Calculated properties

According to r2SCAN+rVV10, rhombohedral MgRb3CsBr6 [R-3c] has a volume of 36.0 Å³ per atom.

According to r2SCAN+rVV10, Sr2CdAsP [Cmc21] has a volume of 27.6 Å³ per atom.

At the BEEF-vdW level, tetragonal Sn5S2Se3 [I4/mmm] shows a volume of 27.6 Å³ per atom.

According to PBEsol, cubic NbAlMgSrO6 [F-43m] has a volume of 11.3 Å³ per atom.

At the rev-vdW-DF2 level, monoclinic MoVPtS6 [Cm] (1 GPa) shows a volume of 17.1 Å³ per atom.

At the r2SCAN level, tetragonal InZnLa2 [P4/mmm] shows a volume of 28.7 Å³ per atom.

At the r2SCAN level, Y2NbC2 [C2/c] shows a volume of 17.5 Å³ per atom.

At the r2SCAN+rVV10 level, gamma-titanium aluminide [P4/mmm] shows a volume of 16.0 Å³ per atom.

According to HSEsol, tetragonal Mg2BaSb2 [I4/mmm] has a volume of 29.9 Å³ per atom. In the lab, Mg2BaSb2 (P-3m1) shows a volume of 31.92 Å³/atom (diffraction).

According to r2SCAN+D3(BJ), monoclinic Pt2NbS4Se2 [C2/m] (1.5 GPa) has a volume of 19.6 Å³ per atom.

According to r2SCAN+rVV10, rhombohedral Cs2B12Br12 [R-3] has a volume of 23.8 Å³ per atom.

At the PET-OMAD-S (machine-learned potential) level, trigonal AgAlS2 (silver aluminum disulfide) [P3m1] ((10-10) biaxial strain, ε = -1%) shows a volume of 17.7 Å³ per atom. In experiments on unstrained AgAlS2 (P3m1), the volume is 18.14 Å³/atom (diffraction).

At the LDA level, InGa3N3As [Cm] (+3% biaxial strain in the (010) plane) shows a volume of 15.0 Å³ per atom.

According to r2SCAN, NaLiAu2Pb2Te4 [P2] (-3% uniaxial strain along [100]) has a volume of 30.9 Å³ per atom.

At the r2SCAN level, Sr3(BO3)As [P63/mmc] shows a volume of 19.6 Å³ per atom.

At the LDA level, Pb3SnS4 [Cmmm] (at 1.5 GPa) shows a volume of 23.6 Å³ per atom.

At the OFR2 level, tetragonal NiRh2MgC [P4/mmm] ((110) biaxial strain, ε = -0.8%) shows a volume of 12.1 Å³ per atom.

At the r2SCAN level, tetragonal Ga2PtIrCo2Mn2 [P-4m2] shows a volume of 13.1 Å³ per atom.

According to HSE06, cubic CsO4Br [F-43m] has a volume of 23.7 Å³ per atom. In experiments on CsO4Br (I41/amd), the volume is 20.42 Å³/atom (diffraction).

According to r2SCAN, tetragonal In2BaGe2 [I4/mmm] has a volume of 27.1 Å³ per atom.

At the r2SCAN level, monoclinic GaIn2Ag8 [C2/m] shows a volume of 18.0 Å³ per atom.

At the r2SCAN+D3(BJ) level, monoclinic Y2LaF3At6 [Cm] shows a volume of 30.9 Å³ per atom.

According to r2SCAN+rVV10, tetragonal Mo4RuNb3 [P4/mmm] has a volume of 16.1 Å³ per atom.

At the r2SCAN level, ThPo2Br2 [C2/m] shows a volume of 39.4 Å³ per atom.